DFT results

r2SCAN meta-GGA predicts that TlInBi2O8 (C2/m) has a highest Γ-point phonon frequency of the simulation cell of 670.6 cm^-1.
r2SCAN meta-GGA gives Ba3In2Si4 (C2/m) an average volume per atom of 28.1 Å³ per atom.
r2SCAN meta-GGA gives NiRhCuSb (F-43m) an average volume per atom of 13.9 Å³ per atom.
r2SCAN meta-GGA gives Ca6Cu2Sn7 (C2/m) a Ca-projected mean phonon frequency of 153 cm^-1, a Cu-projected mean phonon frequency of 121 cm^-1 and a Sn-projected mean phonon frequency of 101 cm^-1.
r2SCAN meta-GGA gives Sc3AgGa2 (P4/mmm) a B0 of 86 GPa.
r2SCAN+U predicts that CrTiWO6 (P42nm) has an energy above the convex hull of 6 meV/atom and a ρ_calc of 6.62 g/cm³.
r2SCAN shifted to the HSE06 gap gives GaTaO4 (Pna21) a refractive index for 589 nm light polarised parallel to the a-axis of 2.11, a b-axis refractive index at 589 nm of 2.17 and a refractive index at 589 nm for light polarized along c of 2.17.
r2SCAN meta-GGA gives Sc5Se4S (R-3m) a B0 of 91 GPa.
r2SCAN meta-GGA gives CoNiPd2 (P4/mmm) a ⟨ε2^inter⟩ (800–2500 nm) of 39.
r2SCAN meta-GGA gives DyPd2Ge (Pnma) (remark: metallic, and in good metals electrons carry most of the heat) a B/G of 2.80, a longitudinal sound velocity vL of 4.31 km/s, a shear wave velocity of 2.12 km/s, a Debye sound velocity vD of 2.38 km/s, a θD of 270 K and a minimum lattice contribution to the thermal conductivity of 0.69 W/m-K.
r2SCAN+rVV10 shifted to the HSE06 gap gives RbLaHgS3 (Cmcm) a refractive index for 589 nm light polarised parallel to the a-axis of 2.42, a b-axis refractive index at 589 nm of 2.30 and a refractive index at 589 nm for light polarized along c of 2.48.
r2SCAN shifted to the HSE06 gap predicts that KLiV2O6 (C2/c) has a refractive index in the long-wavelength limit of 1.86, an ε_inf of 3.46, a real refractive index (589 nm) of 1.91, a zero-frequency electronic birefringence Δn(0) of 0.113, a Δn(589 nm) of 0.117 and an Abbe no. of 23.
r2SCAN meta-GGA gives MnFe2CuN (P4/mmm) an ε″ (interband, 3 eV) of 13 and an ε″ (interband, 5 eV) of 8.1.
r2SCAN+rVV10 gives YVSe4 (P-1) (T = 600 K) a median phonon group velocity (heat-carrying modes, minimum-κ direction) of 1.0 km/s and a median lifetime of heat-carrying phonons along the direction of lowest thermal conductivity of 16 ps.
r2SCAN + spin-orbit coupling gives Cd3Te2S (P3m1) (remark: The undoped crystal's own electrons and holes change the coefficient by 10 μV/K or more up to 10¹⁸ per cm³ at 600 K and up to 10¹⁹ at 900 K, and the second set's often at heavier doping and lower temperature too. Those values, of which some even have their sign reversed, hang on the gap, and on giving electrons and holes the same relaxation time. r2SCAN usually makes a gap too narrow. HSE06 gives these bands a gap of 0.70 eV) a σ/τ (undoped, 300 K) of 0.0013 ×10¹⁸ per Ω m s, a σ/τ (undoped, 600 K) of 0.090 ×10¹⁸ per Ω m s and a σ/τ (undoped, 900 K) of 0.45 ×10¹⁸ per Ω m s.
r2SCAN meta-GGA predicts that Sr2PdGa3 (Pmm2) has an ε″ (interband, 3 eV) of 7.8 and an ε″ (interband, 5 eV) of 4.8.
r2SCAN+rVV10 gives amorphous Ge25As10Se65 (remark: a learned potential made the glass; this method failed its lab check; its conductivities tend to be low) a κ at room temperature in the Allen-Feldman model of 0.144 W/m-K and an α(300 K) of 0.113 mm²/s.
HSE06 hybrid DFT gives Hf3SnO8 (P2) a calculated band gap Eg of 5.51 eV.
r2SCAN meta-GGA gives Pd5AuSn4 (Immm) a ρλ along the worst axis of 20.4 ×10⁻¹⁶ Ω m².
r2SCAN+rVV10 predicts that Nb5Se8 (C2/m) has a magnetization M of 0.00 μB per atom.
r2SCAN + spin-orbit coupling gives positive charge carriers (holes) in SiTe2 (P21/c) (remark: The undoped crystal's own electrons and holes change the coefficient by 10 μV/K or more up to 10¹⁸ per cm³ at 900 K, and the second set's often at heavier doping and lower temperature too. Those values hang on the gap, and on giving electrons and holes the same relaxation time. r2SCAN usually makes a gap too narrow. HSE06 gives these bands a gap of 1.17 eV) a largest ratio of power factor to scattering time at room temperature with a thermopower of at least 100 μV/K in magnitude of 3.3 ×10¹⁰ W/(m K² s).
r2SCAN meta-GGA predicts that MgAu2SnSe3Te (Cm) has a ⟨dNN⟩ (Au site, 4-fold coordination) of 2.707 Å.
r2SCAN meta-GGA gives Ba2Pd3CuSn4 (P-4m2) an average volume per atom of 24.3 Å³ per atom.
r2SCAN meta-GGA predicts that LiLaAlGe2 (P3m1) has an E_form of -0.53 eV per atom.
r2SCAN+U and HSE06 gives Li3Fe2(PO4)3 (R-3) a largest ωLO among the polar modes of 1277 cm^-1.
a learned potential gives amorphous Si0.86La0.14O1.197N0.489 a volumetric mass density of 3.173 g/cm³, a number density of 73.725 atoms/nm³ and an average coordination number of the cations of 4.396.
r2SCAN with HSE06 band edges predicts that the Na(i) defect in B-Ta2O5 (remark: further charges may be stable) has a ZPL position for hole capture by a center of charge 0 of 4.48 eV.
r2SCAN meta-GGA predicts that CaY2MgAu4 (R-3m) has an energy width ΔE of the hyperbolic window of 0.00 eV and a ⟨ε2^inter⟩ (800–2500 nm) of 34.
r2SCAN meta-GGA predicts that U3Cu4Ge4 (Immm) has a magnetization M of 0.00 μB per atom. As measured, U3Cu4Ge4 (Immm) has a net moment of 0.464 μB/atom (along a, on a single crystal).
r2SCAN+rVV10 predicts that K5AuPoO2 (P4/mmm) has an in-plane electron effective mass m*ab of 0.82 m_e and an electron effective mass along the c axis of 1.3 m_e.
r2SCAN meta-GGA predicts that SrB2C2 (I4/mcm) has a length of lattice vector a of 5.395 Å and a c lattice constant of 8.141 Å.
r2SCAN meta-GGA gives CaC2-type LuC2 a reflectivity at 450 nm of 80 %, a reflectivity at 550 nm of 93 %, a reflectivity at 633 nm of 95 % and a reflectivity at 650 nm of 95 %.